Calculated properties

Within DFT (PBEsol), TaV2CN2 (P3m1) is found to have a basal-plane ρλ of 9.273 10⁻¹⁶ Ω m², a c-axis resistivity–mean free path product of 92.22 10⁻¹⁶ Ω m², a ν_VRH of 0.231, a polycrystalline longitudinal elastic wave velocity v_l of 8.072 km/s, an isotropic aggregate V_S of 4.774 km/s and an elastic Debye temperature θ_D of 746.6 K. Mn2GeIrO6 (R3) was studied in r2SCAN+U, where its maximum local magnetic moment equals 4.06 μB, its μ_0M equals 0.97 T, its abs(P(E_F)) equals 100 % and its E(lowest non-FM order) − E(FM) equals 8.1 meV per magnetic atom. Ta2W2Ge3Si5 (Pm) (+1.2% [001] uniaxial strain) was studied in BLYP, where its average DOS within approximately ±0.4 eV of the Fermi level equals 0.267 states/eV per atom. Within DFT (PBEsol), ScYN2 (R3m) (same cell size and shape as ScInN2) is found to have a lowest optical-branch frequency at the BZ center (negative for an imaginary mode) of 99.24 cm⁻¹, an ε_∞ (isotropic average) of 7.034, a zero-frequency electronic refractive index (directional average) of 2.652 and a signed birefringence (n_ε − n_ω) of -0.003. Ni3Fe3O8 (Cm) was studied in r2SCAN+U, where its D_calc equals 5.32 g/cc. Within DFT (r2SCAN), Na2HfF6 (P2_1/c) is found to have a static dielectric constant ε_0 of 8. EuCuBi (P63/mmc) was studied in DFT (r2SCAN), where its ΔH_f equals -0.6 eV/atom. L12 MgAg3 ((001) in-plane biaxial strain of -1.6%) was studied in DFT (PBEsol), where its ρ_ab (phonon-limited, 300 K) equals 3.029 μΩ·cm, its c-axis electron-phonon resistivity at room temperature equals 2.874 μΩ·cm, its EPC constant λ equals 0.179 and its electron mean free path at room temperature equals 29.40 nm. Within DFT (LDA), MgCdPI (P3m1) ((0001) in-plane biaxial strain of -0.5%) is found to have a lowest optical-branch frequency at the BZ center (negative for an imaginary mode) of 30.39 cm⁻¹. ZrNb3C4 (Pm-3m) was studied in DFT (PBEsol), where its ΔH_f equals -0.7 eV/atom. Within DFT (r2SCAN), NiMnO3 (R3c) is found to have a volume per atom of 9 Å^3/atom. Within DFT (PBEsol), WTaGe2Si2 (P4mm) is found to have a lowest optical-branch frequency at the BZ center (negative for an imaginary mode) of 127.6 cm⁻¹, a ρ_ab (phonon-limited, 300 K) of 12.73 μΩ·cm, a c-axis electron-phonon resistivity at room temperature of 42.48 μΩ·cm, an EPC constant λ of 0.199 and an electron mean free path at room temperature of 13.58 nm. Within rigid-ion Morse (force field), delafossite CuAlO2 (R-3m) ((0001) in-plane biaxial strain of +1%) is found to have a lowest optical-branch frequency at the BZ center (negative for an imaginary mode) of -80.55 cm⁻¹. Within hybrid DFT (HSE06), La2Te3 (R-3c) is found to have a theoretical min. direct gap of 1.54 eV. When La2Te3 (I-43d) is measured, the band gap is 1.4 eV. Within an independent-particle absorption spectrum (r2SCAN+rVV10, shifted to G0W0's gap), Nb3TeI7 (P3m1) (gap: G0W0, wavelength: 1064, thickness: 500) is found to have a theoretical absorption onset relative to the band gap of 0.12 eV. Na2Mg(CO3)2 (R-3) was studied in PBE0, where its theoretical E_gap equals 7.4 eV. HfWTi3C5 (R3m) (+2% [0001] uniaxial strain) was studied in DFT (PBEsol), where its average strain perpendicular to the loading direction equals -0.454 %. An atomically thin sheet of GeGaSbTe4 (parallel bilayer, Te-on-Sb stacking) was studied in rVV10 (remark: doubtful), where its average DOS within approximately ±0.2 eV of the Fermi level equals 0.690 states/eV per atom and its bilayer E_bind per unit area equals 0.482 J m-2. RbLaSe2 (R-3m) was studied in DFT (PBEsol) (remark: without LO-TO splitting), where its ω_max(Γ) equals 163 cm⁻¹. AlSb (F-43m) (at 2 GPa) was studied in GW (G0W0 from PBE), where its theoretical E_gap equals 1.7 eV. Experiment gives AlSb (sphalerite, F-43m) at ambient pressure a band gap of 1.58 eV (300 K, indirect). Within DFT (LDA), Al2SbP (R-3m) is found to have an average DOS within approximately ±0.2 eV of the Fermi level of 0.368 states/eV per atom and an average Fermi velocity of 8.732 10⁵ m/s. rocksalt PbSe (Fm-3m) ((001) in-plane biaxial strain of -2.4%, no out-of-plane cell relaxation) was studied in DFT (PBEsol), where its lowest optical-branch frequency at the BZ center (negative for an imaginary mode) equals 51.88 cm⁻¹. Within r2SCAN+rVV10, CaAl2Cl8 (C2/c) is found to have a D_calc of 2.12 g/cc, an E_compound − E_competing phases of 5 meV/atom and an E_coh of 3.95 eV/atom. Within PET-OMat-S (machine-learned potential), A15 Nb3Ga (Pm-3n) is found to have a volume per atom of 17 Å^3/atom. Measurements on it find a volume of 17.21 Å³/atom (diffraction).